Computed values

compound; symmetry; case; functional; theoretical band gap Eg [eV]; experiment
magnesium orthotitanate; Imma; pressure: 12 GPa; GAM; 3.37; -
CaMg₅P₄; P3̄m1; -; HSEsol; 1.89; -
InGeF₃; P2₁/m; -; DFT-HSE06; 3.52; -
AgInSbS₄; Imma; -; DFT-HSE06; 0.00; -
ScInO₃; R3̄; -; DFT-HSE06; 4.88; -
Cd₂ZnSeTe₂(100) surface; I4̄m2; 6.6 Å thick film; HSEsol; 2.17; -
coronene; P2₁/c; pressure: 3 GPa; HISS; 2.85; C24H12 (P21/c): optical gap 2.8 eV (film, 100 nm, electron energy-loss spectroscopy)
RbYBe₂Br₈; R3̄; -; DFT-HSE06; 4.32; -
K2NHS2O6; C2/c; -; DFT-r2SCAN; 6.04; -
BeMn3Te4; P-4m2; +2.25% uniaxial strain along [110]; B1WC; 2.45; -
MgVO₃; Cmcm; (100) biaxial strain, ε = +1.6%; HISS; 5.35; -
La₂AgGa₇; P4mm; -; DFT-r2SCAN; 0.00; -
MgB2GeN4; I-42m; -; B3LYP; 5.10; -
Sc₃As₂Te; P3̄m1; -; DFT-HSE06; 0.00; -
MgHfIrZn; F4̄3m; -; DFT-PBEsol; 0.00; -
Ag₂Nb₄O₁₁; Cc; -; DFT-HSE06; 3.63; Ag2Nb4O11 (R3c): band gap 3.1 eV